r2SCAN run on orthorhombic GaIn6Mg5 [Immm] finished: worst-axis ρ0λ = 12.2 ×10⁻¹⁶ Ω m²
r²SCAN+rVV10 run on C15 YPt2(111) grown on rhombohedral Sb2TeSe2(0001) (remark: this method failed a lab check: work of separation) finished: interfacial work of separation = 1.96 J m-2
r²SCAN+U run on monoclinic V3Mn2O8 [C2/m] finished: ω_max = 756 cm-1, zone-center wavenumber νLO of the highest longitudinal mode = 756 cm-1, average phonon frequency ⟨ω⟩ = 368 cm-1, Debye temperature from the mean lattice vibrational frequency = 705 K, largest phonon band gap = 0 cm-1, energy of zero-point lattice vibrations = 68.4 meV atom⁻¹
r²SCAN+rVV10 run on GeO [Pca21] finished: spontaneous electric polarisation (Ps) = 80.9 μC/cm², barrier height for polarisation switching, upper bound = 108 meV atom⁻¹, potential-well depth of the polar phase (upper limit) = 108 meV atom⁻¹, intrinsic coercive field Ec (upper bound) = 21.9 MV/cm, energy of the nonpolar reference structure relative to the polar phase = 108 meV atom⁻¹
r2SCAN run on rhombohedral Ir6RuLa12 [R-3], Mössbauer signal from 99Ru nuclei finished: Ru Mössbauer isomer shift with respect to ruthenium metal = 0.41 mm/s, signed quadrupole coupling constant (QCC) of Ru = -0.44 mm/s, Ru-site Vzz = -5.66 ×10²¹ V/m², EFG asymmetry (Ru) = 0.00
r2SCAN run on monoclinic Ga4Cu2Zr3 [C2/m] finished: unscreened free-carrier plasma energy ħω_p = 3.21 eV, smallest principal Drude plasma energy ħω_p = 2.88 eV, position of the lowest plasmon resonance = 15.83 eV, total solar absorptance of an opaque surface = 49 %, visible light transmittance of a 10 nm film = 28 %, width of the hyperbolic region = 0.00 eV
AM05 run on Ba3V2O8 [R-3m], H substituting for O (5-fold site), 1 in 16 finished: calculated electronic gap between occupied and empty levels = 0.157 eV
HSE06 run on orthorhombic Sb4O10SH2 [Pca2_1], F replacing O, Wyck. 4a, frac. coords. 0.12 0.49 0.59 (remark: further charges may be stable) finished: (+/-) CTL above the VBM = 3.13 eV, (+/-) CTL below the CBM = 1.52 eV
r²SCAN+rVV10 run on monoclinic (H3O)4(SO4)2·9H2O [Cm] finished: m*_DOS (electrons) = 0.54 m_0, conduction band effective density of states Nc at 300 K = 1e+19 per cm³, energy difference between the first and second conduction bands = 0.80 eV, hole effective mass mh* = 23 m_0, hole DOS mass mdh = 17 m_0, hole effective density of states (Nv) at 300 K = 1.8e+21 per cm³
r²SCAN with HSE06 band edges run on hexagonal MgCN2 [P6_3/mmc], Cu replacing Mg finished: ZPL energy for electron capture by the 0 charge state = 2.71 eV, relaxation energy E_rel (electron capture, initial charge 0) = 0.79 eV, average phonon energy for electron capture in charge state 0 = 98 meV, lower bound to the Huang-Rhys S factor for electron capture at a centre in charge state 0 = 8.1, classical ΔEb for nonradiative electron capture at charge 0 = 1.16 eV, peak emission energy Eem for electron capture at charge 0 (if radiative) = 1.92 eV
r2SCAN run on cubic AlV6As [Pm-3] finished: average V Bader charge = 0.30 e, average Al Bader charge = -0.29 e, average As Bader charge = -1.50 e
r²SCAN+rVV10 run on Al3SbTe3 [Amm2] finished: volume per atom = 32.0 A^3/atom
r2SCAN run on orthorhombic Ru3Ni3Nb2 [Pmmm] finished: normalized volume derivative of the magnetic moment, (V/M)(dM/dV) = 7.82, K = 255 GPa
r²SCAN+rVV10 run on trigonal BiGeTe3 [P-31m], temp. 300 K finished: frequency ω at which the normalized cumulative κL reaches 50% = 24 cm-1, frequency ω at which the normalized cumulative κL reaches 90% = 55 cm-1
r²SCAN + spin-orbit coupling run on Ba2InAsS5 [Cmc21], holes finished: maximum power factor divided by relaxation time at 300 K = 12 ×10¹⁰ W/(m K² s), maximum power factor divided by relaxation time at 600 K = 21 ×10¹⁰ W/(m K² s), maximum power factor divided by relaxation time at 900 K = 24 ×10¹⁰ W/(m K² s)
r2SCAN run on monoclinic GaZn5Ir4 [C2/m] finished: g(EF) = 0.23 per eV per atom
r2SCAN run on monoclinic ZrCr2Na3S6 [C2/m] finished: formation energy from the elements = -1.40 eV atom⁻¹
r²SCAN with HSE06 band edges run on clinopyroxene ZnCaGe2O6 [C2/c], N replacing O, Wyckoff position 8f (0.14, 0.03, 0.02), at the chemical potential limit most favorable to the defect finished: defect formation energy with EF halfway between the VBM and CBM = 2.39 eV
r2SCAN run on Ni3Sn [P63/mmc], (10-10) surface, ending in NiSn over 2 Ni finished: mean tensile surface stress (τ11 + τ22)/2 = 2.8 N/m
r2SCAN run on tetragonal Pt6RhZr [P4/mmm] finished: imaginary dielectric function ε2 (interband only) at 3 eV = 18, imaginary dielectric function ε2 (interband only) at 5 eV = 8.0
r²SCAN+U run on monoclinic CuCrP2O8 [P2_1/m], temp. 600 K finished: frequency below which phonons contribute 50% of κL in 100 nm grains = 88 cm-1, frequency below which phonons contribute 90% of κL in 100 nm grains = 205 cm-1
r²SCAN + spin-orbit coupling run on ZrPN3 [C2/c], holes finished: thermoelectric power at 900 K and a carrier density of 1e+18 cm⁻³ = 729 μV/K, thermoelectric power at 900 K and a carrier density of 1e+19 cm⁻³ = 531 μV/K, thermoelectric power at 900 K and a carrier density of 1e+20 cm⁻³ = 335 μV/K, thermoelectric power at 900 K and a carrier density of 1e+21 cm⁻³ = 161 μV/K
HSE06 with r²SCAN's spin-orbit shift run on MoS2 on ZrSeS finished: calculated energy gap of the bottom layer = 1.38 eV, calculated energy gap of the top layer = 2.07 eV
PBEsol run on monoclinic InCrCu2O4 [C2/m] (remark: not the ground state) finished: volume per atom = 12.1 A^3/atom
r2SCAN run on cubic Pd3LiH4 [Pm-3m] finished: magnetic moment = 0.00 μB/atom
r2SCAN run on rhombohedral AlZn3Au4 [R-3m] finished: magnetic moment = 0.00 μB/atom
r2SCAN run on VW3Cr4 [P4/mmm] finished: magnetic moment on the vanadium atom = -1.07 Bohr magnetons
r²SCAN+U run on triclinic CuBiCsF6 [P1] finished: valence band edge splitting ΔEv between spin channels = 0.07 eV, energy separation between the spin-up and spin-down conduction band minima = 2.08 eV
r2SCAN run on Ta3B4 [Immm], at 300 K (remark: metallic, and in good metals electrons carry most of the heat; the lattice part leaves out scattering by electrons, so may be too high) finished: electron thermal conductivity ke at 300 K (WF law) = 76 W/(m·K), lattice thermal conductivity = 57 W/(m·K), isotopically pure lattice thermal conductivity = 58 W/(m·K), phonon thermal conductivity κph in grains of size 100 nm = 24 W/(m·K), lattice thermal diffusivity = 20 mm²/s, volumetric specific heat at constant volume = 2.84 MJ/(m³ K), anharmonic linewidth/frequency (heat-capacity-weighted, %) = 0.43
r2SCAN run on orthorhombic Zn3Sr2Si [Fmmm] finished: g(EF) = 0.39 per eV per atom
r2SCAN run on Sc2CoNi5B4 [Cmmm] finished: volume per atom = 10.2 A^3/atom
RS-DDH run on tetragonal TiZrO4 [I-4m2], (1,1) superlattice finished: calculated VBM–CBM gap = 3.96 eV; vs experiment: TiZrO4 (alloy, Pbcn): band gap = 3.65 eV (diffuse reflectance at room temperature)